DFT results

Calculations on C3 Co3 Mo4 Sc2 (space group C2/c) with r²SCAN yield a magnetization M of 0.2 μ_B/atom.

With r2SCAN+rVV10, we obtain for Ga2 O7 Si2 (space group C2/c) a magnetization M of 0.0 μ_B/atom.

Calculations on Cl2 Ge1 Ho2 (space group P-3m1) with r2SCAN+rVV10 (remark: 4f moments left out) yield a magnetization M of 0.0 μ_B/atom.

With r²SCAN, we obtain for β-HfB2O5 a magnetization M of 0.0 μ_B/atom.

With HSE06+D3, we obtain for InGaSe2 (space group P63mc) a magnetization M of 0.0 μ_B/atom.

Calculations on Bi2 Ru1 Sc3 Zr3 (space group P-62m) with r²SCAN yield a magnetization M of 0.2 μ_B/atom.

With r²SCAN, we obtain for Ag2 La4 S1 (space group C2/m) a magnetization M of 0.0 μ_B/atom.

Calculations on Ag1 Co1 O4 Rb2 (space group Amm2) with r2SCAN+U yield a magnetization M of 0.0 μ_B/atom.

With r2SCAN+U, we obtain for RaLaFe2O5 (space group Pmma) a magnetization M of 0.0 μ_B/atom.

Calculations on Co2 Ni2 Ru1 (space group R-3m) (+1.6% (0001) biaxial strain, out-of-plane dimension fixed) with HISS yield a magnetization M of 1.5 μ_B/atom.

Calculations on ordered VS0.5Se1.5 (space group Pmn21) with TASK yield a magnetization M of 0.4 μ_B/atom.

With r²SCAN, we obtain for dithulium trisulfide (space group Immm) (remark: 4f moments left out) a magnetization M of 0.0 μ_B/atom.

Calculations on alpha-LiSiON with r²SCAN yield a magnetization M of 0.0 μ_B/atom.

With r²SCAN, we obtain for Mn1 Se5 Sn4 (space group I4) a magnetization M of 0.5 μ_B/atom.

With r2SCANh, we obtain for YFe3 (space group R-3m) a magnetization M of 1.7 μ_B/atom. Experimentally, it has a saturation moment per atom of 1.33 μB (2 K, SQUID magnetometry).

Calculations on MnGe(BO3)2 (space group R-3) with r2SCAN+U yield a magnetization M of 0.0 μ_B/atom.

Calculations on KClO3 (space group P-43m) with r²SCAN yield a magnetization M of 0.0 μ_B/atom.

With r²SCAN, we obtain for L12 ScGa3 (space group Pm-3m) a magnetization M of 0.0 μ_B/atom.

With r²SCAN, we obtain for Cu1 W1 (space group P-3) a magnetization M of 0.0 μ_B/atom.

Calculations on Ce1 I1 O1 (space group P4/nmm) with r2SCAN+rVV10 yield a magnetization M of 0.3 μ_B/atom.

With r²SCAN, we obtain for Cu3 Fe1 S4 (space group I-42m) a magnetization M of 0.4 μ_B/atom.

With r²SCAN, we obtain for Al1 Si1 W1 (space group P3212) a magnetization M of 0.0 μ_B/atom.

With r²SCAN, we obtain for CePuMn2As2O2 (space group P4mm) a magnetization M of 0.5 μ_B/atom.

Calculations on Sr2MgRhO6 (space group I4/m) with r²SCAN yield a magnetization M of 0.0 μ_B/atom.

Calculations on Fe1 Te4 (space group P21/c) with r2SCAN+rVV10 yield a magnetization M of 0.0 μ_B/atom.

With r²SCAN, we obtain for NaMg6GaS8 (space group Fm-3m) a magnetization M of 0.0 μ_B/atom.

With r²SCAN, we obtain for C1 Ti2 Zr1 (space group Pmmn) a magnetization M of 0.0 μ_B/atom.

Calculations on Bi2 Ni1 O6 (space group Pnnm) with r2SCAN+U yield a magnetization M of 0.0 μ_B/atom.

With r2SCAN+U, we obtain for goethite (iron(III) oxyhydroxide) a magnetization M of 0.0 μ_B/atom.

With r²SCAN, we obtain for LuMn2Sn2 (space group I4/mmm) (remark: not the ground state) a magnetization M of 1.6 μ_B/atom.

Calculations on MnIr2 (space group Immm) with r²SCAN yield a magnetization M of 0.0 μ_B/atom.

Calculations on Al1 Fe2 (space group Cmcm) with r²SCAN yield a magnetization M of 1.7 μ_B/atom.